DFT results

## hexagonal Ta$_2$VN$_3$ [P$\bar{6}$m2]
PET-OMAD-S (machine-learned potential) results
remark: without LO-TO splitting
highest zone-center phonon frequency: 625 cm-1

## CdP2 [Pna21]
r2SCAN results
volume: 23.4 Å³/atom
experimental value: volume = 23.07 Å³/atom (diffraction)

## Hf3Bi [P-3m1]
r2SCAN+rVV10 results
density: 12.66 g/cm³
energy above competing phases: 165 meV/atom
cohesive energy: 5.67 eV/atom
states at Fermi level: 0.62 per eV per atom

## tetragonal RbCl$_5$ [I4/mmm]
r2SCAN+rVV10 results
calculated band gap: 2.46 eV